First-principles data

We ran r2SCAN+rVV10 with HSE06 band edges on single-layer bismuth oxyiodide on a palladium ditelluride electrode (remark: this method failed a lab check: a barrier's change between two contacts, against spectra) and found that its p-SBH is 2.13 eV.
We ran HSE06 with spin–orbit coupling on holes in Ag2ZnSiO4 (space group I-4) and found that its maximum S²σ/τ at 300 K is 27 ×10¹⁰ W/(m K² s), its maximum S²σ/τ at 600 K is 37 ×10¹⁰ W/(m K² s) and its maximum S²σ/τ at 900 K is 39 ×10¹⁰ W/(m K² s).
When lead on Cd2SeTe(001) is calculated with r2SCAN meta-GGA, the energy per unit interface area is 0.29 J/m².
When KCeSiS4 (space group P21/m) is calculated with r2SCAN+rVV10, the mean Bader atomic volume of potassium is 21.3 Å3, the mean Bader atomic volume of cerium is 20.1 Å3, the mean Bader atomic volume of silicon is 5.4 Å3 and the mean Bader atomic volume of sulfur is 32.0 Å3.
When In4AuAg3Ba2 (space group P-4m2, #115) is calculated with r2SCAN meta-GGA, the plasma energy is 4.29 eV, the vF,rms is 5.91 ×10⁵ m/s, the ρλ is 16.6 ×10⁻¹⁶ Ω m², the ωp,min is 2.55 eV, the maximum plasma frequency is 4.94 eV and the resistivity–mean free path product along the best axis is 12.5 ×10⁻¹⁶ Ω m².
We ran r2SCAN meta-GGA on PtLaGe2 (space group Cmcm, #63) and found that its La 5d PDOS at EF (states/eV/La atom) is 0.38, its La 4f PDOS at EF (states/eV/La atom) is 0.084, its Pt 5d PDOS at EF (states/eV/Pt atom) is 0.24, its Ge 4s PDOS at EF (states/eV/Ge atom) is 0.052 and its Ge 4p PDOS at EF (states/eV/Ge atom) is 0.22.
When holes in CuAlSeS (space group Cc) is calculated with HSE06 with spin–orbit coupling, the maximum S²σ/τ at 300 K is 12 ×10¹⁰ W/(m K² s), the maximum S²σ/τ at 600 K is 38 ×10¹⁰ W/(m K² s) and the maximum S²σ/τ at 900 K is 59 ×10¹⁰ W/(m K² s).
When nickel thiophosphate (NiPS3) (space group C2/m, #12) is calculated with r2SCAN+rVV10, the highest spin moment in any atom-centred sphere is 1.39 μ_B. Experiment gives NiPS3 (C2/m) an ordered moment of 1.05 μB (monoclinic layered honeycomb, for Ni, quoted from earlier experiment).
We ran r2SCAN meta-GGA on GaBa (space group Pnma, #62) and found that its Fermi-level density of states is 0.42 per eV per atom.
When Sm2SrS2F4 (space group I4/mmm, #139) is calculated with r2SCAN+rVV10 (remark: 4f moments left out), the magnetization M is 0.0 μB/atom.
We ran r2SCAN+rVV10 on single-layer platinum disulfide on a lead(111) electrode and found that its unrelaxed separation energy per unit area is 0.560 J/m², its monolayer–substrate separation is 2.82 Å, its contact work function is 3.93 eV and its vacuum level shift on adding the 2D layer is 1.12 eV.
When BaMgZnV2O8 (space group Iba2) is calculated with r2SCAN meta-GGA, the stiffness coefficient c44 is 51.6 GPa, the stiffness coefficient c55 is 59.2 GPa and the stiffness coefficient c66 is 58.9 GPa.
We ran r2SCAN meta-GGA on AlAg3Mg (space group P21/c, #14) and found that its magnitude of e²qQ/h at the Al site is 2.01 MHz and its highest Al NQR frequency is 0.539 MHz.
When CdPF6Cl (space group P1, #1) is calculated with HSE06 hybrid DFT, the computed VBM–CBM gap is 5.0 eV.
When FeLa3Sr (space group Pm-3m, #221) is calculated with r2SCAN meta-GGA, the average Fe spin magnetic moment within the atomic sphere is 1.77 μ_B.
We ran r2SCAN meta-GGA on ZnPt2Rh (space group P4/mmm, #123) and found that its computed fundamental gap including spin–orbit effects is 0.00 eV.
We ran HSE06 hybrid DFT on CuSeO4·H2O (space group P-1, #2) and found that its magnitude of the largest Cu magnetic moment within atomic spheres is 0.79 μ_B.
When Nb3Rh2Au (space group P4/mmm) is calculated with r2SCAN meta-GGA, the computed VBM–CBM gap is 0.0 eV.
We ran DFT (PBEsol) on Sn2Ni3CoY4 (space group Cm, #8) and found that its atomic volume is 20 A^3/atom.
We ran r2SCAN+rVV10 on TiLiRbCl6 (space group P312, #149) and found that its ⟨q_Bader⟩(Rb) is 0.89 e, its ⟨q_Bader⟩(Li) is 0.91 e, its ⟨q_Bader⟩(Ti) is 2.13 e and its ⟨q_Bader⟩(Cl) is -0.65 e.
We ran r2SCAN+U+rVV10 shifted to the HSE06 gap on VSnInCl6 (space group P312, #149) and found that its computed absorption onset energy minus bandgap is 0.05 eV, its optical absorption edge at 10 μm⁻¹ (direct transitions only) is 1.74 eV, its direct contribution to the absorption coefficient at 589 nm is 14 per μm and its photovoltaic efficiency limit of a 0.5 μm film from direct optical transitions is 25.8 %.
We ran DFT (PBEsol) on NbPt (space group Pmma) (+0.8% uniaxial strain along [001]) and found that its lowest q = 0 optical phonon frequency ν_opt (minus sign if imaginary) is 92.77 1/cm.
We ran r2SCAN meta-GGA on SnIn4Sr (space group P6/mmm, #191) and found that its reflectivity (450 nm) is 78 %, its reflectivity (550 nm) is 82 %, its reflectivity (633 nm) is 82 % and its reflectivity (650 nm) is 82 %.
When NiSbO4 (space group I41md) is calculated with r2SCAN+U, the ΔEf is -1.4 eV/atom.